GaSc3O6 (R-3, No. 148) | r2SCAN | thermal expansion coefficient along the a axis at 300 K: 7.3 ppm/K | coefficient of linear thermal expansion (CLTE) parallel to b at 300 K: 7.3 ppm/K | linear thermal expansion coefficient along the c axis at 300 K: 5.7 ppm/K
delafossite RhAgO2 | r2SCAN | thermal expansion coefficient along the a axis at 300 K: 6.7 ppm/K | coefficient of linear thermal expansion (CLTE) parallel to b at 300 K: 6.7 ppm/K | linear thermal expansion coefficient along the c axis at 300 K: 5.3 ppm/K
RhAs (rhodium monoarsenide) (Pnma, No. 62) | r2SCAN | thermal expansion coefficient along the a axis at 300 K: 8.9 ppm/K | coefficient of linear thermal expansion (CLTE) parallel to b at 300 K: 8.6 ppm/K | linear thermal expansion coefficient along the c axis at 300 K: 16.0 ppm/K
GeTe2 (germanium ditelluride) (I-42d, No. 122) | r²SCAN+rVV10 | thermal expansion coefficient along the a axis at 300 K: 8.3 ppm/K | coefficient of linear thermal expansion (CLTE) parallel to b at 300 K: 8.3 ppm/K | linear thermal expansion coefficient along the c axis at 300 K: 12.7 ppm/K
scandium orthoaluminate perovskite | r2SCAN | thermal expansion coefficient along the a axis at 300 K: 5.6 ppm/K | coefficient of linear thermal expansion (CLTE) parallel to b at 300 K: 7.0 ppm/K | linear thermal expansion coefficient along the c axis at 300 K: 9.0 ppm/K [experiment: linear thermal expansion coefficient 9 10⁻⁶/K (283 to 1373 K, high-temperature X-ray powder diffraction)]
Sn3PdSr (I4mm, No. 107) | r2SCAN | thermal expansion coefficient along the a axis at 300 K: 17.1 ppm/K | coefficient of linear thermal expansion (CLTE) parallel to b at 300 K: 17.1 ppm/K | linear thermal expansion coefficient along the c axis at 300 K: 10.1 ppm/K
MnSiO3 (P21/c) | r²SCAN+U | thermal expansion coefficient along the a axis at 300 K: 3.3 ppm/K | coefficient of linear thermal expansion (CLTE) parallel to b at 300 K: 11.1 ppm/K | linear thermal expansion coefficient along the c axis at 300 K: 9.4 ppm/K
In2S3 (indium sulphide) (I41/amd, No. 141) | r2SCAN | thermal expansion coefficient along the a axis at 300 K: 10.4 ppm/K | coefficient of linear thermal expansion (CLTE) parallel to b at 300 K: 10.4 ppm/K | linear thermal expansion coefficient along the c axis at 300 K: 7.3 ppm/K [experiment: linear thermal expansion coefficient 11.7 10⁻⁶/K (tetragonal beta, ordered-vacancy defect spinel, in the basal plane, 309 to 704 K, temperature-dependent synchrotron powder XRD), linear thermal expansion coefficient 6.7 10⁻⁶/K (tetragonal beta, ordered-vacancy defect spinel, along c, 309 to 704 K, temperature-dependent synchrotron powder XRD)]
infinite-layer CuCaO2 | r2SCAN | thermal expansion coefficient along the a axis at 300 K: 8.1 ppm/K | coefficient of linear thermal expansion (CLTE) parallel to b at 300 K: 8.1 ppm/K | linear thermal expansion coefficient along the c axis at 300 K: 25.0 ppm/K
orthorhombic lanthanum indium oxide | r2SCAN | thermal expansion coefficient along the a axis at 300 K: 3.1 ppm/K | coefficient of linear thermal expansion (CLTE) parallel to b at 300 K: 8.6 ppm/K | linear thermal expansion coefficient along the c axis at 300 K: 11.6 ppm/K [experiment: linear thermal expansion coefficient 8.4 10⁻⁶/K (polycrystal, 300 to 1100 K, quartz dilatometer)]
epsilon-tungsten semicarbide | r2SCAN | thermal expansion coefficient along the a axis at 300 K: 5.6 ppm/K | coefficient of linear thermal expansion (CLTE) parallel to b at 300 K: 5.6 ppm/K | linear thermal expansion coefficient along the c axis at 300 K: 5.2 ppm/K [experiment: W2C (phase not stated): linear thermal expansion coefficient 4 10⁻⁶/K (298 to 1273 K), linear thermal expansion coefficient 8.1 10⁻⁶/K (along c)]
Pd5Mn3 (Cmmm, No. 65) | r2SCAN | thermal expansion coefficient along the a axis at 300 K: 4.1 ppm/K | coefficient of linear thermal expansion (CLTE) parallel to b at 300 K: 18.9 ppm/K | linear thermal expansion coefficient along the c axis at 300 K: 16.3 ppm/K